{"formula": "MnP-type NiSi", "xc": "AM05", "K_0 [GPa]": 187, "experiment": "bulk modulus 165 GPa (powder, 300 K, synchrotron X-ray diffraction in a diamond anvil cell)"}
{"formula": "orthorhombic Zr3Mn3Co3SiGe2", "sg": "Imm2, orthorhombic", "xc": "MACE-MPA-0 (machine-learned potential)", "K_0 [GPa]": 151}
{"formula": "rhombohedral Hf2ZrNi9", "sg": "R-3m, rhombohedral", "xc": "DFT-r2SCAN", "K_0 [GPa]": 196}
{"formula": "tetragonal ZrNb2Al5", "sg": "I4/mmm, tetragonal", "xc": "DFT-r2SCAN", "K_0 [GPa]": 129}
{"formula": "CuAu-ordered CuInTe2", "xc": "r2SCAN+rVV10", "K_0 [GPa]": 52, "experiment": "CuInTe2 (chalcopyrite, I-42d): bulk modulus 45.4 GPa"}
{"formula": "trigonal Bi4In2S9", "sg": "P-3c1, trigonal", "xc": "r2SCAN+rVV10", "K_0 [GPa]": 73}
{"formula": "tetragonal SrCdHf2O6", "sg": "P42/nmc, tetragonal", "xc": "DFT-r2SCAN", "K_0 [GPa]": 184}
{"formula": "orthorhombic Ca2ScZn3", "sg": "Cmmm, orthorhombic", "xc": "DFT-r2SCAN", "K_0 [GPa]": 48}
{"formula": "InGa4P2As3", "sg": "R3m", "xc": "GFN1-xTB (tight binding)", "K_0 [GPa]": 64}
{"formula": "tetragonal La2ScRh4P3", "sg": "P-4m2, tetragonal", "xc": "DFT-r2SCAN", "K_0 [GPa]": 144}
{"formula": "hexagonal Ta2CuZn3", "sg": "P63/mmc, hexagonal", "xc": "DFT-r2SCAN", "K_0 [GPa]": 174}
{"formula": "cubic SnP2", "sg": "Pa-3, cubic", "xc": "DFT-r2SCAN", "K_0 [GPa]": 76}
{"formula": "Ba2Ag6ZnGa", "sg": "R-3m", "xc": "DFT-r2SCAN", "K_0 [GPa]": 54}
{"formula": "triclinic ZnZrTa2O8", "sg": "P-1, triclinic", "xc": "DFT-r2SCAN", "K_0 [GPa]": 202}
{"formula": "trigonal Nb4RuRhAl6", "sg": "P-3m1, trigonal", "xc": "PET-MAD-S 1.6 (machine-learned potential)", "K_0 [GPa]": 169}
{"formula": "rhombohedral CaY2Cu2Al7", "sg": "R-3m, rhombohedral", "xc": "DFT-r2SCAN", "K_0 [GPa]": 87}
{"formula": "rhombohedral CaHfO3", "sg": "R-3, rhombohedral", "xc": "DFT-r2SCAN", "K_0 [GPa]": 142}
{"formula": "tetragonal ZrTi2Al4", "sg": "I4/mmm, tetragonal", "xc": "PET-OMAD-S (machine-learned potential)", "K_0 [GPa]": 101}
{"formula": "YNi9In2", "sg": "P4/mbm", "xc": "DFT-r2SCAN", "K_0 [GPa]": 157}
{"formula": "triclinic Li3Ti2V3O10", "sg": "P-1, triclinic", "xc": "r2SCAN+U", "K_0 [GPa]": 100}
{"formula": "cubic NbNi4Pd", "sg": "F-43m, cubic", "xc": "DFT-r2SCAN", "K_0 [GPa]": 232}
{"formula": "Ti3NiAl3Si2", "sg": "P-62m", "xc": "DFT-r2SCAN", "K_0 [GPa]": 142}
{"formula": "orthorhombic BiSc2TeO8", "sg": "Cmmm, orthorhombic", "xc": "DFT-r2SCAN", "K_0 [GPa]": 172}
{"formula": "monoclinic NiNb2O6", "sg": "C2/m, monoclinic", "xc": "r2SCAN+U", "K_0 [GPa]": 186}
{"formula": "tetragonal Ti5In2Ga", "sg": "I4/mmm, tetragonal", "xc": "DFT-r2SCAN", "K_0 [GPa]": 106}
{"formula": "tetragonal YHfSb", "sg": "P4/nmm, tetragonal", "xc": "DFT-r2SCAN", "K_0 [GPa]": 91}
{"formula": "trigonal HfNb2Ir9", "sg": "P-3m1, trigonal", "xc": "DFT-r2SCAN", "K_0 [GPa]": 326}
{"formula": "hexagonal CdO", "sg": "P63/m, hexagonal", "xc": "DFT-r2SCAN", "K_0 [GPa]": 83, "experiment": "CdO (halite, Fm-3m): bulk modulus 148 GPa (static compression)"}
{"formula": "tetragonal V4Cr3Pt", "sg": "P4/mmm, tetragonal", "xc": "DFT-r2SCAN", "K_0 [GPa]": 147}
{"formula": "cubic HfRuTe", "sg": "F-43m, cubic", "xc": "DFT-r2SCAN", "K_0 [GPa]": 157}
{"formula": "monoclinic Na3Mg2NpS6", "sg": "C2/m, monoclinic", "xc": "DFT-r2SCAN", "K_0 [GPa]": 50}
{"formula": "La2CuSi3", "sg": "Fmmm", "xc": "DFT-r2SCAN", "K_0 [GPa]": 94}